Simulation summary

When monoclinic Y3SmCe2N6 (space group C2/m) is calculated with DFT (r2SCAN), the formation energy from the elements is -1.83 eV/atom.

We ran r²SCAN+rVV10 on triclinic C18H20Br2N4O6 (space group P-1) and found that its average Bader charge of C is 0.52 e, its average Bader charge of H is 0.18 e, its average Bader charge of O is -1.25 e, its average Bader charge of N is -1.34 e and its average Bader charge of Br is -0.05 e.

When TaNi9In2 (space group P4/mmm) is calculated with DFT (r2SCAN), the Curie temperature is 42 K, the TMF is 64 K, the θCW is 62 K and the spin-wave bandwidth is 282 meV.

We ran DFT (r2SCAN) on rhombohedral titanium(IV) sulfate (space group R3) and found that its vibrational Helmholtz free energy at 50 K is 96 meV per atom, its vibrational Helmholtz free energy at 100 K is 94 meV per atom, its vibrational Helmholtz free energy at 200 K is 86 meV per atom, its vibrational Helmholtz free energy at 298 K is 71 meV per atom, its vibrational Helmholtz free energy at 600 K is -4 meV per atom and its vibrational Helmholtz free energy at 1000 K is -153 meV per atom.

When monoclinic Al2ZnSiO6 (space group P21/c) is calculated with DFT (r2SCAN), the formation energy from the elements is -2.86 eV/atom.

We ran r²SCAN with HSE06 band edges on PdGa5 on an O-terminated diamond (111) substrate (remark: this method failed its lab check) and found that its electron Schottky barrier is 4.17 eV and its hole Schottky barrier is 1.12 eV.

When rhombohedral Nb3V4 (space group R-3m) is calculated with SG4, the DOS near EF (about ±0.2 eV) is 1.685 states/eV per atom.

We ran DFT (r2SCAN) on orthorhombic In3Ca2Ge2 (space group Cmmm) and found that its g(EF) is 0.39 per eV per atom.

We ran r²SCAN+D4 on L12 TaRh3 (space group Pm-3m) and found that its mean atomic volume is 14.3 Å^3/atom. Experiment gives TaRh3 (Pm-3m) a volume of 14.38 Å³/atom (diffraction).

When tetragonal ordered Ba0.25Sr0.75TiO3 (space group I4mm) is calculated with DFT (r2SCAN), the basal-plane hole effective mass is 1.1 m₀ and the m*h,∥c is 17 m₀.

When the (001) facet of D0a Ni3Nb (terminated by 2 Ni, with Ni beneath) is calculated with DFT (r2SCAN), the outward relaxation of surface Ni atoms relative to the slab center is -0.08 Å.

When monoclinic IrMg5 (space group C2/m) is calculated with DFT (r2SCAN), the number of electrons outside the atoms per formula unit is 0.16.

When orthorhombic Si16BC14N (space group Pmm2) is calculated with r²SCANh, the mean atomic volume is 10.3 Å^3/atom.

We ran DFT (r2SCAN) on hexagonal SnGa4C4 (space group P63mc) and found that its formation energy from the elements is 0.55 eV/atom.

We ran hybrid DFT (HSE06) on monoclinic WZn2CuO6 (space group P21/c) and found that its theoretical band gap is 3.37 eV.

We ran DFT-PBEsol on the (11-20) facet of trigonal Sn6Cu3AuCo2 (space group P312) (7.0 Å thick layer) and found that its E_surf is 1.06 J m⁻².

We ran r²SCAN+rVV10 on orthorhombic Al6PtRh5 (space group Cmmm) and found that its DOS near EF (about ±0.4 eV) is 0.306 states/eV per atom.

When monoclinic WSnRaO6 (space group Pc) (spin polarization neglected) is calculated with DFT (r2SCAN), the mean atomic volume is 16.3 Å^3/atom.

We ran r²SCAN with HSE06 band edges on Al on Zn's site in ZnAlAsSe (space group R3m) and found that its (0/1+) level relative to the valence band maximum is 2.40 eV and its (0/1+) level's depth below the conduction band minimum is 0.02 eV.

When the (130) surface of Ti3SiO (space group Cmcm) is calculated with DFT (r2SCAN), the ΔE_ads of undissociated CH4 at the r²SCAN level is -0.13 eV.

When tetragonal Cs2IF (space group P4/nmm) is calculated with r²SCAN+rVV10, the formation energy from the elements is -2.35 eV/atom.

When tetragonal Ga3Ru4Fe (space group I4/mmm) is calculated with DFT (r2SCAN) (remark: metallic, and in good metals electrons carry most of the heat), the ratio of bulk modulus to shear modulus is 2.05, the longitudinal wave speed cL is 6.05 km/s, the transverse sound velocity is 3.29 km/s, the Debye-averaged speed of sound is 3.67 km/s, the T_Debye is 461 K and the κ_min is 1.3 W m-1 K-1.

We ran DFT (r2SCAN) on monoclinic SnIrCa4 (space group C2/c) and found that its reflectivity (450 nm) is 46 %, its reflectivity (550 nm) is 45 %, its reflectivity (633 nm) is 47 % and its reflectivity (650 nm) is 48 %.

We ran r²SCAN+rVV10 on orthorhombic Sn2BaS5 (space group Pccn) and found that its cV(298 K) is 0.342 J/(g K).